At the PET-OMAD-S (machine-learned potential) level, Ba4AlInSn2P2 [#6] shows a volume of 34.5 Å³/atom. At the PBEsol level, CdS [P63mc] shows a volume of 24.8 Å³/atom. When CdS (F-43m) is measured, the volume is 24.81 Å³/atom (diffraction). At the optB88-vdW level, Zn3InAlSeS5 [#146] shows a volume of 22.7 Å³/atom. According to rVV10, Ta2Se [P4/nmm] has a volume of 19.8 Å³/atom. When it is measured, the volume is 18.67 Å³/atom (diffraction). According to r²SCAN, Na3Mn2ZrSe6 [#12] has a volume of 22.5 Å³/atom. According to rVV10, SrGe2P2 [#166] has a volume of 23.4 Å³/atom. At the r²SCAN level, Cs2NaNbF6 [#225] shows a volume of 17.5 Å³/atom. According to optB88-vdW, NbPt3 [#11] has a volume of 16.0 Å³/atom. Experiment gives it a volume of 15.35 Å³/atom (diffraction). At the r²SCAN level, CeNi2Cu2Al [Cmmm] shows a volume of 14.9 Å³/atom. According to HSE06, ZnAl2SiN4 [#31] has a volume of 10.3 Å³/atom. According to PBE, ferroelectric tin hexathiohypodiphosphate has a volume of 25.4 Å³/atom. Experiment gives Sn2P2S6 (Pc) a volume of 22.86 Å³/atom (diffraction). At the r²SCAN level, Ti2Se3 [R-3c] shows a volume of 20.9 Å³/atom. According to r²SCAN, rock-salt hafnium(III) nitride [#225] has a volume of 11.6 Å³/atom. As measured, it has a volume of 11.53 Å³/atom (diffraction). At the PBEsol level, BaIn3 [#221] shows a volume of 29.6 Å³/atom. According to r²SCAN, Ta2PdPt6 [#12] has a volume of 15.6 Å³/atom. According to PBEsol, Fe4ZnGaN2 [#187] (remark: doubtful: it relaxed to a cell whose proportions differ from the given one's by over 8%) has a volume of 10.3 Å³/atom. According to r²SCAN, ZnSn(BO3)2 [#148] has a volume of 9.6 Å³/atom. According to r2SCAN+rVV10, C14H11CsO4 [#15] has a volume of 11.0 Å³/atom. According to r²SCAN, MgYIn2O [#123] has a volume of 21.9 Å³/atom. At the r²SCAN level, La4MgRu [F-43m] shows a volume of 30.6 Å³/atom. At the r²SCAN level, LaNiB [#55] shows a volume of 16.7 Å³/atom. According to r²SCAN, CeCuAs2 [P4/nmm] has a volume of 19.9 Å³/atom. At the r²SCAN level, Al2B6N5P3 [P3m1] (-2% uniaxial strain along [1-100]) shows a volume of 9.2 Å³/atom. According to r2SCAN+SOC, MgYAlGe2 [#156] has a volume of 21.8 Å³/atom.